Calculated properties

According to DFT-r2SCAN, Ta2Zn3O8 in C2/c has an atomic volume of 12.2 Å3/atom. Experiment gives it a volume of 12.26 Å³/atom (diffraction).
At the DFT-HSE06 level, Bi2ZrHf3P2 in P3m1 shows an average DOS within approximately ±0.2 eV of the Fermi level of 0.188 states/eV per atom.
According to DFT-r2SCAN, Ga2AuCu in Imm2 has a Cu 3d electron count per atom (filled states) of 9.7, a mean energy of the filled copper 3d states measured from the Fermi level of -3.48 eV, an Au 5d electron count per atom (filled states) of 9.6, a mean energy of the filled gold 5d states measured from the Fermi level of -5.41 eV, a Ga 4s electron count per atom (filled states) of 1.2 and a mean energy of the filled gallium 4s states measured from the Fermi level of -6.71 eV.
According to r²SCAN+rVV10 with HSE06 band edges, a film of cubic InTe (110) on tetragonal ZrO2 (100) (remark: this method failed a lab check: a barrier's change between two metals on one substrate) has an Ec − EF at the interface of 1.67 eV and an EF − Ev at the interface of 4.02 eV.
At the r²SCAN + SOC level, YBiO4 in P2/c (remark: The undoped crystal's own electrons and holes change the coefficient by 10 μV/K or more up to 10¹⁸ per cm³ at 900 K, and the second set's often at heavier doping and lower temperature too. Those values hang on the gap, and on giving electrons and holes the same relaxation time. r2SCAN usually makes a gap too narrow. HSE06 gives these bands a gap of 2.20 eV) shows an intrinsic carrier conc. (T = 900 K) of 1e+17 cm^-3.
At the DFT-r2SCAN level, AgBi2TeO8 in C2/m shows a plasma energy of 2.09 eV, a square root of the mean-square Fermi velocity of 2.88 ×10⁵ m/s, a resistivity–mean free path product (ρλ) of 35.1 ×10⁻¹⁶ Ω m², a min. plasma freq. of 1.68 eV, a maximum Drude plasma frequency of 2.28 eV and a ρλ product along the best axis of 29.5 ×10⁻¹⁶ Ω m².
According to MS-PBEl, V2NbTaC3 in R3m (remark: doubtful: it includes the strain energy of another functional's geometry) has a formation enthalpy of -0.47 eV per atom.
According to DFT-r2SCAN, platinum disulfide (PtS2) in Fd-3m has a length of lattice vector a of 9.998 angstrom, a volumetric mass density of 6.891 g/cc and a mean nearest-neighbor separation of 2.390 angstrom. When PtS2 (hexagonal, P-3m1) is measured, the density is 7.66 g/cm³ (powder).
At the r²SCAN+U+rVV10 level, K2NiCl5 in I4mm shows a K 3p electron count per atom (filled states) of 6.0, an occupied K 3p band center relative to the valence band maximum of -11.88 eV, a Ni 3d electron count per atom (filled states) of 8.3, an occupied Ni 3d band center relative to the valence band maximum of -3.42 eV, a Cl 3p electron count per atom (filled states) of 5.5 and an occupied Cl 3p band center relative to the valence band maximum of -1.90 eV.
According to DFT-r2SCAN, cordierite (Al4Mg2Si5O18) (at 300 K) has a frequency at which the normalised accumulated lattice thermal conductivity for 100 nm crystallites reaches 50% of 83 cm^-1 and a frequency at which the normalised accumulated lattice thermal conductivity for 100 nm crystallites reaches 90% of 267 cm^-1.
According to r²SCAN, for the best-conducting or the mean polarisation, Ga9Co3Sm2 in Cmcm (remark: above a zero of ε1 at 0.84 eV that is too damped to count) has an energy of the lowest-lying plasmon mode for the most conducting or the mean polarization of 15.47 eV.
According to DFT-r2SCAN, IrIn6O12 in R-3 has a vibrational Helmholtz free energy at 50 K of 62 meV/atom, a vibrational Helmholtz free energy at 100 K of 60 meV/atom, a vibrational Helmholtz free energy at 200 K of 50 meV/atom, a vibrational Helmholtz free energy at 298 K of 31 meV/atom, a vibrational Helmholtz free energy at 600 K of -61 meV/atom and a vibrational Helmholtz free energy at 1000 K of -239 meV/atom.
According to DFT-r2SCAN, IrNi2Hf5 in I4/mcm has a ρλ figure of merit along the worst transport axis of 35.3 ×10⁻¹⁶ Ω m².
At the DFT-r2SCAN level, a substitutional Hg impurity at the Cd site in Cd2Mg2CsAs3 in Pmmm (1 in 8) shows a ΔE_sub of 0.51 eV.
According to DFT-r2SCAN, URh2Na2S6 in C2/m has a Rh 4d electron count per atom (filled states) of 7.8, an occupied Rh 4d band center relative to the valence band maximum of -3.15 eV, a U 6d electron count per atom (filled states) of 2.5, a U 5f electron count per atom (filled states) of 3.0, an occupied U 5f band center relative to the valence band maximum of -0.69 eV and a S 3p electron count per atom (filled states) of 4.5.
At the r²SCAN + SOC level, NaCu2VSe4 in P-42m shows a valence-band spin-splitting energy of 0.00 meV and a magnitude of the conduction-band spin splitting of 0.00 meV.
According to r²SCAN + SOC, positive charge carriers (holes) in zincblende indium nitride (remark: The undoped crystal's own electrons and holes change the coefficient by 10 μV/K or more up to 10²⁰ per cm³ at 300 K, up to 10²⁰ at 600 K and up to 10²⁰ at 900 K, and the second set's often at heavier doping and lower temperature too. Those values, of which some even have their sign reversed, hang on the gap, and on giving electrons and holes the same relaxation time. r2SCAN can close a real gap. HSE06 gives these bands a gap of 0.48 eV) has a thermopower at 900 K for a doping level of 1e+18 cm⁻³ of -42 μV K⁻¹, a thermopower at 900 K for a doping level of 1e+19 cm⁻³ of -16 μV K⁻¹, a thermopower at 900 K for a doping level of 1e+20 cm⁻³ of 200 μV K⁻¹ and a thermopower at 900 K for a doping level of 1e+21 cm⁻³ of 182 μV K⁻¹.
According to r²SCAN+rVV10, La2Cl5 in P2_1/m has a shear modulus of 16.9 GPa, an E of 43.4 GPa, a ν of 0.29, a volumetric mass density of 3.90 g/cc, a B of 33.2 GPa and a universal anisotropic index of 0.66.
At the DFT-r2SCAN level, a dilute F solute on N's site in rock-salt TiN in Fm-3m shows a dissolution energy at saturation of 1.14 eV and a ΔV of 4.7 Å³ per solute atom.
According to DFT-r2SCAN, Rh2NiV in P4/mmm has a volume-normalised absorption cross-section of a small spherical particle in water over 400–700 nm of 6.7 μm²/μm³ and a volume-normalised absorption cross-section of a small spherical particle in water over 700–1350 nm of 1.9 μm²/μm³.
According to DFT-r2SCAN, PdCuTeO6 in C2/c (at 600 K) has a frequency at 50% cumulative lattice thermal conductivity of 76 cm^-1 and a frequency at 90% cumulative lattice thermal conductivity of 209 cm^-1.
At the DFT-r2SCAN level, Pd4RuV3 in Pmmm shows a largest atomic magnetic moment of 1.66 μ_B, a magnetic polarization J of 0.00 T, a magnitude of the spin polarization at the Fermi level of 0.00 % and a magnetic energy difference ΔE = E_other − EFM (lowest-energy other order) of -47 meV per magnetic atom.
According to DFT-r2SCAN, MgCu2-type lanthanum dialuminide has a formation enthalpy of -0.54 eV per atom. In experiments on it, the formation enthalpy is -150.62 kJ/mol, or -0.52037 eV/atom (298 K).
According to DFT-r2SCAN, ZnRu5Sc6 in Immm has a Sc 3d electron count per atom (filled states) of 1.9, a mean energy of the filled scandium 3d states measured from the Fermi level of -1.83 eV, a Ru 4d electron count per atom (filled states) of 7.6, a mean energy of the filled ruthenium 4d states measured from the Fermi level of -1.76 eV, a Zn 3d electron count per atom (filled states) of 9.9 and a mean energy of the filled zinc 3d states measured from the Fermi level of -7.27 eV.